Simulation summary

## KCuPuS3 (space group Cmcm)
r2SCAN results
theoretical smallest valence-to-conduction band separation at the same k-point: 0.50 eV
theoretical band gap in the presence of spin-orbit coupling: 0.20 eV

## SrLaMgTaO6 (space group Pc), Y_Sr defect
r2SCAN with HSE06 band edges results
remark: further charges may be stable
number of unpaired electrons per defect of charge +1: 0.00
number of unpaired electrons per defect of charge 0: 1

## CdBeTe2 (space group Pna21), temperature: 600 K
r2SCAN+rVV10 results
lattice contribution to the thermal conductivity along a within one grain of size 100 nm: 1.3 W m⁻¹ K⁻¹
lattice thermal conductivity along the b axis within a single 100 nm grain: 1.6 W m⁻¹ K⁻¹
grain-interior phonon thermal conductivity parallel to c at 100 nm grain size: 1.4 W m⁻¹ K⁻¹

## CoSnF4 (space group P-1)
HSE06 results
largest sphere-integrated Co moment magnitude: 2.66 μ_B

## LaScRuO6 (space group P312)
r2SCAN results
ωp: 0.97 eV
rms band velocity at the Fermi level: 1.10 ×10⁵ m/s
bulk resistivity × electron mean free path: 62.2 ×10⁻¹⁶ Ω m²
lowest free-carrier plasma energy: 0.73 eV
max. plasma freq.: 1.33 eV
ρλ product along the best axis: 34.1 ×10⁻¹⁶ Ω m²

## Pd3Bi2Te2 (space group C2/m)
r2SCAN results
Te 5s orbital occupancy per atom: 1.8
barycentre of the filled part of the Te 5s band referenced to the Fermi energy: -11.59 eV
Te 5p orbital occupancy per atom: 4.2
barycentre of the filled part of the Te 5p band referenced to the Fermi energy: -3.23 eV

## film of fcc Co(100) on MgF2(100)
r2SCAN+rVV10 results
shortest nearest-neighbour distance across the interface: 2.13 Å
interfacial dipole: -0.27 eV

## Rb4CoBr6 (space group Cc)
r2SCAN+U+rVV10 results
Rb 4p orbital occupancy per atom: 6.0
rubidium 4p band centre (filled states only, valence band top at zero): -9.30 eV
Co 3d orbital occupancy per atom: 7.3
cobalt 3d band centre (filled states only, valence band top at zero): -3.34 eV
Br 4p orbital occupancy per atom: 5.7
bromine 4p band centre (filled states only, valence band top at zero): -1.13 eV

## AgNbO3 (space group Pbcm), geometry optimized with r2SCAN
G0W0@PBE results
theoretical Eg: 3.25 eV
experiment: band gap = 2.8 eV (polycrystal, UV-vis absorption)

## Na2FeSn(PO4)3 (space group C2)
r2SCAN+U results
theoretical smallest valence-to-conduction band separation at the same k-point: 2.89 eV
theoretical band gap in the presence of spin-orbit coupling: 2.88 eV

## Ti3GeCN (space group P-3m1)
r2SCAN results
remark: metallic, and in good metals electrons carry most of the heat
Pugh's ratio B/G: 1.51
longitudinal sound velocity: 8.13 km/s
transverse acoustic velocity: 4.82 km/s
mean sound speed: 5.34 km/s
Debye temperature (ΘD): 696 K
lower limit of lattice thermal conductivity: 1.9 W m⁻¹ K⁻¹

## Fe7Ga (space group I4/mmm)
PBEsol+DMFT results
maximum dynamically screened moment of a d shell in the paramagnetic state: 2.337 μ_B
largest instantaneous d-electron local moment: 2.624 μ_B